SnAu5 (F-43m) | DFT (r2SCAN) | energy of formation 0.1 eV/atom; vs observed: SnAu5 (ζ′, hcp, R32): formation enthalpy = -34.8 kJ/mol
Heusler NbRu2Al | DFT-PBEsol | volume 14 Å³/atom; vs observed: volume = 14.43 Å³/atom (diffraction)
AgCoF3 (R-3c) | r2SCAN+U | density 5.93 g/cm³ | energy above competing phases -8 meV/atom
rhombohedral tetraaluminium tricarbide, (0001) biaxial strain, ε = +1% | DFT-PBEsol | calculated band gap 1.3 eV; vs observed: unstrained Al4C3 (R-3m): band gap = 3.0 eV (approximate value)
wurtzite CdSe (P63mc), at 1 GPa | PBE0 | calculated band gap 2.1 eV; vs observed: CdSe (P63mc) at ambient pressure: band gap = 1.7 eV (300 K)
HfMoTi2N4 (I-4m2) | PET-MAD-S 1.6 (machine-learned potential) | lowest optical phonon at the zone centre (negative if imaginary) -209.4 cm⁻¹
NaPdCrF6 (P4_2nm) | r2SCAN+U | largest atomic moment 2.39 μB | magnetisation 0.10 T | lead of parallel spins over the best other order -13.1 meV per magnetic atom
Li2WO4·H2O (P21) | DFT-PBEsol | calculated least direct gap 5.23 eV
Rb2NiP2 (Cmcm), temperature: 300, doping: 20 | a constant relaxation time in r2SCAN with spin-orbit coupling | Seebeck coefficient with 10²⁰ electrons per cm³ at 300 K from the bands alone -251 μV/K | Seebeck coefficient with 10²⁰ holes per cm³ at 300 K from the bands alone 280 μV/K
LaTiSbO6 (P312) | DFT (r2SCAN) | volume 14 Å³/atom
TiGeTe6 (C2/m) | r2SCAN+D4 | density 6.10 g/cm³ | energy above competing phases -11 meV/atom; vs observed: TiGeTe6 (monoclinic): density = 6.39 g/cm³ (single crystal, 113 K, X-ray density)
PbF2 (P63mc) | DFT (r2SCAN) | net moment 0.0 μB/atom
Sn3S2Se (P-3m1) | DFT (LDA) | volume 24 Å³/atom
uranium boron carbide (Cmcm) | DFT-PBE | energy of formation -0.5 eV/atom
Zr2TaC2N (P-3m1) | DFT (r2SCAN) | lowest optical phonon at the zone centre (negative if imaginary) 128.2 cm⁻¹
K3Ca2U3S8 (R-3m) | DFT (r2SCAN) | energy of formation -1.9 eV/atom
NaAuTe (Pmma) | DFT (r2SCAN) | electronic permittivity 6.67 | lowest optical vibration at Γ 22 cm⁻¹ | highest vibration at Γ, with the longitudinal shift 200 cm⁻¹
LiWO2 (F-43m) | DFT (r2SCAN) | density 10.08 g/cm³ | energy above competing phases 231 meV/atom | cohesive energy 5.70 eV/atom
Cs3Ag4C16Cl7 (Pm) | r2SCAN+rVV10 | density 4.01 g/cm³ | energy above competing phases 43 meV/atom | cohesive energy 5.53 eV/atom | states at Fermi level 0.00 per eV per atom
ThCo2H6 (P6/mmm) | DFT (r2SCAN) | energy of formation -0.3 eV/atom
YZrF7 (P2_1/m) | DFT (r2SCAN) | volume 16 Å³/atom
W2Se3Te (P3m1), (0001) biaxial strain, ε = +1% | rev-vdW-DF2 | hole mass (harmonic mean over directions) 0.949 m_e | energy relative to the unstrained cell 2.606 meV/atom | mean in-plane stress, positive in tension 1.964 GPa
Zn2H4C(CO3)2 (Cm) | DFT (r2SCAN) | density 3.00 g/cm³ | energy above competing phases 116 meV/atom | cohesive energy 4.53 eV/atom
Hf5ZnSb3 (P6_3/mcm) | DFT (r2SCAN) | energy of formation -0.6 eV/atom
defect chalcopyrite HgGa2Te4 (I-4) | HSE06+D3 | calculated least direct gap 1.63 eV | density 6.64 g/cm³ | energy above competing phases -21 meV/atom; vs observed: density = 6.481 g/cm³ (tetragonal defect chalcopyrite type, X-ray density)
YCuOSe (P4/nmm) | r2SCAN+rVV10 | density 6.37 g/cm³ | energy above competing phases 8 meV/atom | cohesive energy 5.72 eV/atom
HfSn2S5Se (Cm), sheet, 2-layer | r2SCAN+D3(BJ) | cleavage energy 0.3 J/m2
Sr3WO4F4 (P-43m) | hybrid DFT (HSE06) | calculated least direct gap 6.93 eV
SnWS5 (C2) | DFT (r2SCAN) | hole mass (harmonic mean over directions) 0.285 m_e
L12 Ag3Mg | DFT-PBEsol (remark: doubtful) | density of states within about 0.2 eV of the Fermi level 0.279 states/eV per atom
(0001)-oriented ThZnPN surface (R-3m) | DD-RSH-CAM, with the vacuum from r2SCAN+rVV10 | surface ionisation energy by DD-RSH-CAM 5.01 eV | surface electron affinity by DD-RSH-CAM 3.07 eV
Sr4Li4Al3Sn (P3m1) | SevenNet-l3i5 (machine-learned potential) (remark: doubtful: the cell and its end members may not have kept one structure) | energy of mixing from SrLiSn and SrLiAl in the P63/mmc structure -1.729 meV/atom